According to hybrid DFT (HSE06), Li2MnCl4 (I-4) (remark: doubtful: two programs disagree under PBEsol) has a lattice constant c of 11.15 Å. According to r²SCAN+D3(BJ), trigonal Se (P3121) (-3% (0001) biaxial strain) (remark: doubtful: two programs disagree under rev-vdW-DF2) has a lattice constant c of 5.095 Å, a mean distance to the nearest neighbour of 2.395 Å, a shortest distance from Se to its first shell of neighbours of 2.395 Å and a longest distance from Se to its first shell of neighbours of 2.395 Å. Measurements on unstrained Se (trigonal chain structure, P3121) find a = 4.368, c = 4.958 Å (x-ray diffraction). At the DFT (r2SCAN) level, Co3Mo3Nb (P-6m2) (ε_[11-20] = -2.25%, uniaxial) shows a lattice constant c of 4.773 Å, a density of 9.958 g/cm³, a mean distance to the nearest neighbour of 2.442 Å, a shortest distance from Nb to its first shell of neighbours of 2.716 Å, a longest distance from Nb to its first shell of neighbours of 3.015 Å and a mean transverse strain of 0.609 %.